Simulation summary

DFT (r2SCAN) run on YbAgS2 (I41/amd) finished: shortest Ag–S bond length = 2.68 Å, shortest Yb–S bond length = 2.68 Å
r2SCAN+rVV10 run on single-layer GeSe/PdTe2 interface finished: rigid work of separation = 0.387 J m-2, out-of-plane spacing between the 2D layer and the electrode = 3.223 Å, contact work function = 4.789 eV, vacuum level shift on adding the 2D layer = -0.153 eV
DFT (r2SCAN) run on NbRh5Zn2 (#139) finished: number of electrons in occupied 4d states per Nb atom = 4.0, DOS-weighted average of E − EF over occupied Nb 4d states = -3.14 eV, number of electrons in occupied 4d states per Rh atom = 8.4, DOS-weighted average of E − EF over occupied Rh 4d states = -2.72 eV, number of electrons in occupied 3d states per Zn atom = 10, DOS-weighted average of E − EF over occupied Zn 3d states = -7.13 eV
r2SCAN+U+rVV10 run on K2SrMnCl6 (#14) finished: energy above the hull (EAH) = 31 meV atom⁻¹, calculated density = 2.62 g cm⁻³
HSE06+SOC run on Ta2O5 (Cm), holes finished: maximum PF/τ at 300 K = 15 ×10¹⁰ W/(m K² s), maximum PF/τ at 600 K = 24 ×10¹⁰ W/(m K² s), maximum PF/τ at 900 K = 28 ×10¹⁰ W/(m K² s)
DFT (r2SCAN) run on SrZnPF (P4/nmm), neutral F vacancy, F-rich finished: unrelaxed defect formation energy = 6.92 eV
DFT (r2SCAN) run on B2 TiOs (#221), (310) surface finished: electron work function = 3.78 eV
DFT (r2SCAN) run on ScZrSb (#139) finished: main component Vzz of the EFG tensor at Sc = -2.92 ×10²¹ V/m², quadrupole asymmetry parameter for scandium = 0.00, magnitude of the Sc quadrupole coupling constant = 15.5 MHz, highest pure quadrupole resonance frequency of scandium = 3.33 MHz, main component Vzz of the EFG tensor at Zr = 2.27 ×10²¹ V/m², quadrupole asymmetry parameter for zirconium = 0.34
DFT (r2SCAN) run on Zr2Be2Tl (#65) finished: 400–700 nm absorption cross section per volume of a sphere in water in the small-particle limit = 14 μm²/μm³, 700–1350 nm absorption cross section per volume of a sphere in water in the small-particle limit = 5.4 μm²/μm³
DFT (r2SCAN) run on Sr2PdZn3 (Fmmm) finished: bulk resistivity times mean free path along the axis where the product is largest = 26.1 ×10⁻¹⁶ Ω m²
DFT (r2SCAN) run on Rh2CuSb (Fm-3m) finished: slope of ln(magnetic moment) vs. ln(volume) = 5.65, inverse volume compressibility = 198 GPa
DFT (r2SCAN) run on LiInS2 (Pna21) finished: 44 component of the elastic stiffness tensor in Voigt notation = 16.7 GPa, 55 component of the elastic stiffness tensor in Voigt notation = 15.0 GPa, 66 component of the elastic stiffness tensor in Voigt notation = 18.0 GPa
Eliashberg theory (on r2SCAN's linear response, with PBEsol's spin-orbit correction) run on HfMoN (#129) finished: electronic heat capacity coefficient calculated with r2SCAN, after any correction for spin-orbit interaction = 3.25 mJ/(mol K²), anisotropic Eliashberg Tc (r2SCAN, with any spin-orbit correction) = 0.4 K, electron-phonon coupling strength = 0.369, Tc (iso. Eliashberg, r2SCAN, incl. any SOC correction) = 0.2 K, London magnetic penetration depth of the defect-free crystal (r2SCAN plus any SOC correction) = 46 nm, r2SCAN superconducting coherence length in the clean limit, including any spin-orbit correction = 2567 nm
DFT-PBEsol run on ordered NbGa1.5Al2.5Si (#150) finished: E_form = -0.23 eV/atom
r2SCAN+rVV10 run on C5H6N4O (#4) finished: 11 component of the elastic stiffness tensor in Voigt notation = 20.8 GPa, 12 component of the elastic stiffness tensor in Voigt notation = 11.7 GPa, 13 component of the elastic stiffness tensor in Voigt notation = 14.3 GPa, 22 component of the elastic stiffness tensor in Voigt notation = 47.1 GPa, 23 component of the elastic stiffness tensor in Voigt notation = 13.3 GPa, 33 component of the elastic stiffness tensor in Voigt notation = 39.8 GPa
DFT (r2SCAN) run on Sc3RhGaAl2Ge2 (Amm2) finished: K0 = 113 GPa
r2SCAN+rVV10 run on C6H15N3OP2 (#147) finished: me* (∥ ab) = 1.8 m0, conduction-band effective mass along c = 13 m0
DFT (r2SCAN) run on WC/AlGaN2(000-1) interface finished: interfacial energy per unit area (γ_int) = 2.82 J m-2
r2SCAN+rVV10 run on rhombohedral Bi3Se4(0001)/rhombohedral MoS2(0001) junction finished: d_min (film–substrate) = 3.41 Å, interface dipole Δ = -0.20 eV
HSE06+D3 run on LaCuSiTe4 (#125) finished: cell volume per atom = 28.4 Å³ per atom
DFT-PBEsol run on Mn3Ge (Pm-3n) finished: K0 = 245 GPa; vs experimental value: Mn3Ge (hexagonal, P63/mmc): bulk modulus = 66 GPa (resonant ultrasound spectroscopy)
DFT (r2SCAN) run on La4Ge3 (I-43d), (332) surface finished: specific surface energy = 1.03 J m-2
DFT (r2SCAN) run on C40 CrSi2 (#180), self-trapped electron (remark: no self-trapped carrier was found) finished: EST = 0.00 eV
DFT (r2SCAN) run on LiPrGe (#189) finished: shortest Li–Ge bond length = 2.78 Å, shortest Pr–Ge bond length = 3.08 Å
DFT (r2SCAN) run on PtGe2 (P-1) finished: 24 component of the elastic stiffness tensor in Voigt notation = 7.2 GPa, 25 component of the elastic stiffness tensor in Voigt notation = -12.8 GPa, 26 component of the elastic stiffness tensor in Voigt notation = 2.3 GPa, 34 component of the elastic stiffness tensor in Voigt notation = 10.4 GPa, 35 component of the elastic stiffness tensor in Voigt notation = 30.8 GPa, 36 component of the elastic stiffness tensor in Voigt notation = -8.8 GPa
hybrid DFT (HSE06) run on C34H42Si4 (#2) finished: theoretical smallest valence-to-conduction band separation at the same k-point = 1.85 eV, theoretical Eg^SOC = 1.75 eV
DFT (r2SCAN) run on Ba2Pt6ZnSn (#12) finished: interband contribution to ε2 at 0.5 eV = 44, interband contribution to ε2 at 0.75 eV = 31, interband contribution to ε2 at 1 eV = 19, interband contribution to ε2 at 1.25 eV = 19, interband contribution to ε2 at 1.5 eV = 20, interband contribution to ε2 at 2 eV = 21
DFT (r2SCAN) run on BeSi4S9 (#136) finished: cell volume per atom = 23.0 Å³ per atom
r2SCAN+rVV10 run on amorphous Si0.8Mg0.2O0.26N1.03 (remark: a learned potential made the glass) finished: mass density (ρ) = 2.96 g cm⁻³
DFT (r2SCAN) run on Ca2RuSbO6 (#14), absolute temperature 300 K finished: phonon frequency at 50% of cumulative κ_lat (grain size 100 nm) = 94 cm⁻¹, phonon frequency at 90% of cumulative κ_lat (grain size 100 nm) = 246 cm⁻¹
r2SCAN+SOC run on SnN2I2 (C2/m) finished: band gap Eg including spin-orbit coupling (r2SCAN) = 2.20 eV
hybrid DFT (HSE06) run on SnGe2O6 (C2/c) finished: theoretical smallest valence-to-conduction band separation at the same k-point = 4.33 eV